Calculated properties

At the r2SCAN level, BaPt2P2 [I4/mmm] shows a volume per atom of 21 Å³/atom. According to PBEsol, Al2Ge2O7 [C2/c] has a volume per atom of 12 Å³/atom. Experiment gives Al2Ge2O7 (C2/c) a volume of 11.39 Å³/atom (diffraction). At the r2SCAN level, Hf2PdGa [P4/mmm] shows a volume per atom of 18 Å³/atom. At the r2SCAN+rVV10 level, BiSbSeBr [R-3m] shows a volume per atom of 32 Å³/atom. According to PET-OMat-S (machine-learned potential), Zr2Si [I4/mcm] (-1.6% biaxial strain in the (001) plane) has a volume per atom of 19 Å³/atom. In experiments on unstrained Zr2Si (I4/mcm), the volume is 19.39 Å³/atom (diffraction). At the r2SCAN level, Y2MnPt3Al4 [P-4m2] shows a volume per atom of 18 Å³/atom. According to PBEsol, MnFe3Ga4 [R3] has a volume per atom of 13 Å³/atom. According to r2SCAN+rVV10, K3Pm2TbTe6 [C2/m] has a volume per atom of 36 Å³/atom. At the r2SCAN level, K3Fe2GaO6 [P2_1] shows a volume per atom of 16 Å³/atom. At the r2SCAN+rVV10 level, NiBi2 [P-3m1] shows a volume per atom of 24 Å³/atom. According to r2SCAN, Rh2PdZn3 [P4/mmm] (8 GPa) has a volume per atom of 13 Å³/atom. At the r2SCAN+rVV10 level, NiV2Se4 [P-3m1] shows a volume per atom of 18 Å³/atom. Experiment gives NiV2Se4 (C2/m) a volume of 17.41 Å³/atom (diffraction). According to r2SCAN, NbNiSi [Pnma] has a volume per atom of 13 Å³/atom. At the r2SCAN+U level, VP2O7 [C2/c] shows a volume per atom of 12 Å³/atom. Experimentally, it has a volume of 12.21 Å³/atom (diffraction). At the PBEsol level, scheelite calcium wolframate (+1% [001] uniaxial strain) shows a volume per atom of 13 Å³/atom. Experiment gives unstrained CaWO4 (I41/a) a volume of 13.04 Å³/atom (298 K, diffraction). At the r2SCAN+rVV10 level, US4I [P-1] shows a volume per atom of 26 Å³/atom.